crystal; symmetry; system; method; remark; result; lab value
InScAsI; P-6m2; -; vdW-DF-C09; doubtful; density of states within about 0.2 eV of the Fermi energy 0.495 states/eV per atom; -
hcp Ag; P63/mmc; +2% uniaxial strain along [1-100]; PBE+rVV10L; -; "density of states within about 0.2 eV of the Fermi energy 0.287 states/eV per atom; average Fermi velocity 12.97 10⁵ m/s; isotropically averaged Drude plasma energy 9.041 eV; mean ρ_0 × λ over crystal directions 8.333 10⁻¹⁶ Ω m²"; unstrained Ag (Fm-3m): plasma energy = 8.9 eV (Drude fit to optical data)
FeCo3; C2/c; -; PBEsol; -; "density of states within about 0.2 eV of the Fermi energy 0.964 states/eV per atom; spin polarisation of the electronic states near the Fermi level -59.84 %; highest spin magnetic moment among all atomic sites 2.461 μB"; -
Ti; P6/mmm, #191; [1-100] axis strained uniaxially by +1%; r2SCAN; -; "density of states within about 0.2 eV of the Fermi energy 0.792 states/eV per atom; average Fermi velocity 2.155 10⁵ m/s; isotropically averaged Drude plasma energy 2.621 eV; mean ρ_0 × λ over crystal directions 20.46 10⁻¹⁶ Ω m²; E_strain 0.907 meV atom⁻¹; uniaxial stress σ (positive in tension) 1.744 GPa"; unstrained Ti (P63/mmc): plasma energy = 2.52 eV (Drude fit by eye to infrared optical constants)
VNb2N3; P-6m2, #187; keeping the TaNb2N3 lattice; PBEsol; doubtful; density of states within about 0.2 eV of the Fermi energy 0.136 states/eV per atom; -
Be2Ge; Fm-3m, #225; -; PBEsol; -; "density of states within about 0.2 eV of the Fermi energy 0.091 states/eV per atom; G_H 51.84 GPa; Young's modulus (Voigt–Reuss–Hill average) 132.2 GPa; elastic constant C11 141.8 GPa; elastic constant C12 76.40 GPa; elastic constant C44 70.64 GPa"; -
Pt3In; Pm-3m, #221; keeping the Ag3In lattice; r2SCAN; -; "density of states within about 0.2 eV of the Fermi energy 0.848 states/eV per atom; average Fermi velocity 3.644 10⁵ m/s; isotropically averaged Drude plasma energy 4.504 eV; mean ρ_0 × λ over crystal directions 10.12 10⁻¹⁶ Ω m²"; -
CsCl-type AuZn; -; [111] axis strained uniaxially by +0.5%; r2SCAN; -; "density of states within about 0.2 eV of the Fermi energy 0.222 states/eV per atom; average Fermi velocity 15.89 10⁵ m/s; isotropically averaged Drude plasma energy 9.743 eV; basal-plane Drude plasma energy ħω_p 9.725 eV; Drude ħω_p (c-axis component) 9.780 eV; mean ρ_0 × λ over crystal directions 8.136 10⁻¹⁶ Ω m²"; -